Q: What does DFT-r2SCAN give for Sc6Cu7Zn16 in Fm-3m?
A: The plasma frequency is 2.41 eV, the rms Fermi velocity is 3.14 ×10⁵ m/s and the resistivity times mean free path is 28.6 ×10⁻¹⁶ Ω m².

Q: What does DFT-r2SCAN give for Hf3Zr2NbN6 in C2/m?
A: The interband ε2 (3 eV) is 2.5 and the interband ε2 (5 eV) is 3.3.

When Ti3Au (Pm-3m) is measured, the volume is 17.83 Å³/atom (diffraction).
Task: estimate the DFT-r2SCAN result for Ti3Au in Cmcm (no spin).
Answer: volume 17 Å³ per atom

Task: estimate the DFT-r2SCAN result for BaIrRhO6 in P312 (external pressure of 8 GPa) (remark: doubtful: the average over energy may be far from the value at the Fermi level itself, and can even change the other way).
Answer: density of states within about 0.2 eV of the Fermi level 0.451 states/eV per atom

Q: What does SevenNet-l3i5 (machine-learned potential) give for Ba2AuCu in Fm-3m?
A: The volume is 33 Å³ per atom.

Task: estimate the r2SCAN+D3(BJ) result for delafossite YCuO2 in R-3m.
Answer: lowest optical phonon at the zone centre (negative if imaginary) 126.5 cm⁻¹, mean electronic relative permittivity 4.652, long-wavelength refractive index (mean over directions) 2.157 and birefringence (extraordinary less ordinary index) -0.160

Q: What does DFT-r2SCAN give for Ca3Al2P4 in Pnnm?
A: The electron mass (along c) is 0.14 m_e, the electron mass (along b) is 1.2 m_e and the electron mass (along a) is 1.6 m_e.

Q: What does r2SCAN shifted to the HSE06 gap give for LaBiO3 in C2/c?
A: The refractive index at 589 nm (along b) is 2.07, the refractive index at 589 nm (at 50° from a) is 2.11 and the refractive index at 589 nm (at 31° from c) is 2.13.

Task: estimate the PBEsol+DMFT result for Ti5MoSi2 in P-4m2.
Answer: computed band gap 0.0 eV

Q: What does DFT-r2SCAN give for LaZr2Pt2 in I4/mmm?
A: The plasma frequency is 4.44 eV, the rms Fermi velocity is 5.10 ×10⁵ m/s, the resistivity times mean free path is 13.0 ×10⁻¹⁶ Ω m², the lowest plasma frequency is 4.11 eV, the highest plasma frequency is 4.59 eV and the resistivity times mean free path along best axis is 11.9 ×10⁻¹⁶ Ω m².

Task: estimate the DFT-r2SCAN result for NiAuAg2 in R3m.
Answer: computed band gap 0.0 eV

Q: What does DFT-r2SCAN give for Ti4VB6 in Cmmm?
A: The computed band gap is 0.0 eV.

Task: estimate the PET-OMat-S (machine-learned potential) result for Rh2Sn3Ge in Fmm2.
Answer: lowest optical phonon at the zone centre (negative if imaginary) 32.79 cm⁻¹

Q: What does r2SCAN+rVV10 give for VIr3(100) (Pm-3m) on a Ba4Sb2O(001) (I4/mmm) substrate?
A: The shortest distance across is 2.81 Å and the interface dipole is 2.89 eV.

Q: What does DFT-HSE06 give for KYP4O12 in P21?
A: The electronic permittivity is 2.52, the refractive index is 1.59, the birefringence is 0.019, the reflectance below the gap is 0.052 and the electronic polarisability is 19.0 Å³ per formula unit.

Task: estimate the DFT-r2SCAN result for Sc2PtZn3 in Fmmm.
Answer: interband ε2 (0.5 eV) 69, interband ε2 (0.75 eV) 54, interband ε2 (1 eV) 36, interband ε2 (1.25 eV) 25, interband ε2 (1.5 eV) 19 and interband ε2 (2 eV) 14